What is the electron affinity of helium? It is zero or negative, since the atom doesn't bind an extra electron. In the gas phase, astatine has an electron affinity of 2.42 eV as a free atom.